Q: What does HSE06 give for LiB5C (space group P2_12_12_1)?
A: The calculated smallest direct gap is 2.26 eV.

Task: estimate the PBE result for ordered Sn0.25Ge0.5Si0.25 (space group Cm) ([100] axis strained uniaxially by +3%).
Answer: distance from Si to its farthest first-shell neighbor 2.652 Å and average transverse strain -0.481 %

Q: What does r2SCAN give for MgNi3N (space group Pm-3m)?
A: The bulk modulus is 189 GPa.

Task: estimate the PBEsol with the coupling to phonons result for Ba5Tl2In3Pb (space group P-6m2).
Answer: Sommerfeld constant γ 16.98 mJ/(mol K²)

Task: estimate the PBE result for SrV2Hg2 (space group C2/m).
Answer: formation energy from the elements 0.27 eV atom⁻¹

Task: estimate the PBE result for LiMnVF6 (space group P312).
Answer: net spin moment 0.33 μ_B/atom

Q: What does r2SCAN+rVV10 give for Cs2Te (space group P4_2/mnm)?
A: The mass per unit volume is 3.09 g/cm^3, the energy above the lowest-energy combination of other phases is 169 meV atom⁻¹ and the E_coh is 2.44 eV atom⁻¹.
In experiments on Cs2Te (Pnma), the density is 4.3 g/cm³ (pycnometric).

Task: estimate the r2SCAN+rVV10 result for KCaP (space group P4/nmm).
Answer: formation energy from the elements -0.97 eV atom⁻¹

Task: estimate the r2SCAN result for RbMoO3 (space group Pm-3m).
Answer: smallest eigenvalue of the plasma frequency tensor 4.95 eV, planar-surface α_s 40 %, plasmonic quality factor −ε_1/ε_2 at 633 nm 1.74, reflectance (633 nm) 60 %, T_vis (daylight, 10 nm thick film) 97 % and reflectance difference between polarizations at 633 nm 0 points

Task: estimate the LDA result for L12 ScPd3 (space group Pm-3m).
Answer: lowest optical-branch frequency at the BZ center (negative for an imaginary mode) 143.7 cm^-1

Q: What does r2SCAN give for MgAu4Sn5 (space group Cm)?
A: The mass per unit volume is 9.92 g/cm^3, the E_coh is 3.37 eV atom⁻¹ and the density of states at the Fermi level is 0.333 per eV per atom.

Task: estimate the PET-OMat-S (machine-learned potential) result for VTa2C3 (space group P-3m1).
Answer: average volume per atom 10.5 Å3/atom

Task: estimate the r2SCAN+rVV10 result for NaAcTc2O6 (space group Pmma).
Answer: average volume per atom 12.3 Å3/atom

Q: What does HSE06+D3(BJ) give for tetragonal GeO2?
A: The calculated energy gap is 3.52 eV.
Measurements on it find a band gap of 4.68 eV (rutile, 10 K, optical absorption).

Task: estimate the r2SCAN+D3(BJ) result for a sheet of InGa5Te6 (-2.4% biaxial strain in its plane).
Answer: conduction-band effective mass 0.40 m0

Q: What does r2SCAN give for Li3TiCl6 (space group Pmma)?
A: The mass per unit volume is 2.31 g/cm^3, the energy above the lowest-energy combination of other phases is 15 meV atom⁻¹ and the E_coh is 3.71 eV atom⁻¹.

Q: What does PBEsol give for Sc2Rh3In (space group P-3m1)?
A: The net spin moment is 0.00 μ_B/atom.

Task: estimate the PBE result for MnCrTe2 (space group Pmma).
Answer: formation energy from the elements -0.04 eV atom⁻¹

Q: What does HSE06 give for LiDyO2 (space group Pnma)?
A: The formation energy from the elements is -3.04 eV atom⁻¹.

Q: What does PBE give for LiYAsH (space group P-6m2)?
A: The mass per unit volume is 4.89 g/cm^3, the energy above the lowest-energy combination of other phases is 18 meV atom⁻¹ and the E_coh is 3.73 eV atom⁻¹.

Task: estimate the HSE06@PBE result for GaAl2Sb3 (space group P3m1).
Answer: calculated E_g^dir 1.133 eV

Q: What does r2SCAN give for LiScTiO4 (space group Pmc2_1)?
A: The mass per unit volume is 3.63 g/cm^3 and the E_coh is 6.38 eV atom⁻¹.

Task: estimate the HSE06 result for K2TeI6 (space group R-3).
Answer: calculated energy gap 2.14 eV
Experimentally, K2TeI6 (P21/c) has an optical gap of 1.38 eV (optical).

Q: What does r2SCAN, of the electrons alone, at long wavelengths give for Na2Ca(CO3)2 (space group P1)?
A: The refractive index (RI) is 1.550 and the birefringence is 0.161.
Experiment gives Na2Ca(CO3)2 (zemkorite) a refractive index of 1.513 (at 589 nm, along c, natural, K-bearing).

Q: What does r2SCAN give for half-Heusler TiCoSn?
A: The max. atomic moment is 1.01 μB, the net magnetization is 0.00 T, the Fermi-level spin polarization magnitude is 0.0 % and the min(E_non-FM) − E_FM is -21 meV per magnetic atom.
Experimentally, it has a saturation moment per atom of 0.119 μB (C1_b half-Heusler).

Task: estimate the r2SCAN result for Ba2CaBiO6 (space group R-3).
Answer: max. atomic moment 0.16 μB, net magnetization 0.07 T, Fermi-level spin polarization magnitude 100 % and min(E_non-FM) − E_FM 10 meV per magnetic atom

Task: estimate the PBE result for L12 Pt3Zn (space group Pm-3m).
Answer: mass per unit volume 17.82 g/cm^3, energy above the lowest-energy combination of other phases 7 meV atom⁻¹, E_coh 4.75 eV atom⁻¹ and density of states at the Fermi level 0.99 per eV per atom

Task: estimate the WC result for YLuCo6B4 (space group P6/mmm).
Answer: density of states within about 0.4 eV of the Fermi energy 0.637 states/eV per atom

Q: What does r2SCAN+rVV10, from the optical spectrum give for NaCaIn2Se4 (space group I-4m2)?
A: The free-carrier plasma frequency ω_p is 3.04 eV.

Task: estimate the r2SCAN+rVV10 result for Cs4Fe2O3Se2 (space group P-3m1).
Answer: net spin moment 0.00 μ_B/atom

Q: What does r2SCAN+rVV10 give for InGa2Se2S (space group Cm)?
A: The net spin moment is 0.00 μ_B/atom.

Q: What does PBEsol give for galena (PbS)?
A: The bulk modulus is 60 GPa.
As measured, it has a bulk modulus of 52.9 GPa.